Volume: calculated and measured

### Ca2PI (R-3m)
| source | value | notes |
|---|---|---|
| PBE | 30.03 Å³/atom | calculated |
| r2SCAN | 29.75 Å³/atom | calculated |
| HSE06 | 29.85 Å³/atom | calculated |
| experiment | 29.75 Å³/atom | diffraction |

### CdC6H9N9·3H2O (Cc)
| source | value | notes |
|---|---|---|
| r2SCAN+rVV10 | 8.8 Å³/atom | calculated |
| experiment | 9.57 Å³/atom | 296 K, diffraction |

### rock-salt PuS
| source | value | notes |
|---|---|---|
| r2SCAN | 22.64 Å³/atom | calculated |
| PBEsol | 20.83 Å³/atom | calculated |
| PBE | 22.26 Å³/atom | calculated |
| experiment | 21.14 Å³/atom | diffraction |
| experiment | 21.21 Å³/atom | diffraction |
| experiment | 21.27 Å³/atom | diffraction |

### C15 GdMg2
| source | value | notes |
|---|---|---|
| r2SCAN | 26.49 Å³/atom | calculated |
| PBEsol | 25.6 Å³/atom | calculated |
| PBE | 26.56 Å³/atom | calculated |
| experiment | 26.27 Å³/atom | diffraction |
| experiment | 26.04 Å³/atom | diffraction |

### Ba5Dy8Zn4O21 (I4/m)
| source | value | notes |
|---|---|---|
| PBE0 | 14.17 Å³/atom | calculated |
| r2SCAN | 14.17 Å³/atom | calculated |
| experiment | 14.36 Å³/atom | diffraction |

### C4H4BrCuO4PS (P21/c)
| source | value | notes |
|---|---|---|
| r2SCAN+rVV10 | 12.29 Å³/atom | calculated |
| experiment | 12.62 Å³/atom | 291 K, diffraction |

### Ni21SnB20 (Pm-3m)
| source | value | notes |
|---|---|---|
| r2SCAN | 8.63 Å³/atom | calculated |
| experiment | 8.83 Å³/atom | 295 K, diffraction |

### C7H8N4S (P21)
| source | value | notes |
|---|---|---|
| HSE06+D3(BJ) | 10.14 Å³/atom | calculated |
| rVV10 | 9.954 Å³/atom | calculated |
| r2SCAN+rVV10 | 9.85 Å³/atom | calculated |
| experiment | 10.49 Å³/atom | 296 K, diffraction |

### hexagonal KLiSO4
| source | value | notes |
|---|---|---|
| r2SCAN | 14.07 Å³/atom | calculated |
| PBE | 14.74 Å³/atom | calculated |
| PBEsol+D3 | 13.81 Å³/atom | calculated |
| experiment | 14.12 Å³/atom | diffraction |

### CrB-type NiB
| source | value | notes |
|---|---|---|
| PBE0 | 7.83 Å³/atom | calculated |
| HSE06 | 7.831 Å³/atom | calculated |
| LDA | 7.66 Å³/atom | calculated |
| experiment | 8.02 Å³/atom | diffraction |

### (NH4)2H2P2O6 (Pccn)
| source | value | notes |
|---|---|---|
| r2SCAN+rVV10 | 9.33 Å³/atom | calculated |
| experiment | 9.74 Å³/atom | 210 K, diffraction |

### ErAsTe (Pnma)
| source | value | notes |
|---|---|---|
| rev-vdW-DF2 | 24.43 Å³/atom | calculated |
| r2SCAN+rVV10 | 24.33 Å³/atom | calculated |
| r2SCAN | 24.73 Å³/atom | calculated |
| experiment | 24.27 Å³/atom | 153 K, diffraction |